DFT results

Na4Mn2(P2O7)F6 in P2/c
functional: r2SCAN+U
mean atomic volume: 12.1 Å^3/atom
lab value: volume 12.12 Å³/atom (100 K, diffraction)

wolframite indium orthotantalate, -2% (010) biaxial strain
functional: mBJ
m_e*: 1.23 m_0

Mg3Be2Se2Te3 in Imm2
functional: optPBE-vdW
m_e*: 0.22 m_0

MgPdTeO6 in P-31c
functional: r2SCAN
u_rms,∥c(O, 298 K): 0.077 Å
√⟨u_⊥c²⟩ of O at 298 K: 0.071 Å